First-principles data

formula, symmetry, case, theory, remark, result, experiment
CaC2-I, I4/mmm, -, r²SCAN+rVV10, -, atomic volume 15.8 Å^3/atom, CaC2 (P-1): volume = 16.32 Å³/atom (diffraction)
Ag2SeO4 (silver selenate), No. 157, -, r2SCAN meta-GGA, or more, largest principal effective mass of holes 50 m_e, -
SnO (tin monoxide), No. 31, "freestanding sheet, 3 layers", CHGNet 0.3.0+D3(BJ) (machine-learned potential), -, energy of cleavage 0.35 J/m2, -
RbHf2AsS3, Cm, -, r²SCAN+rVV10, -, atomic volume 27.0 Å^3/atom, -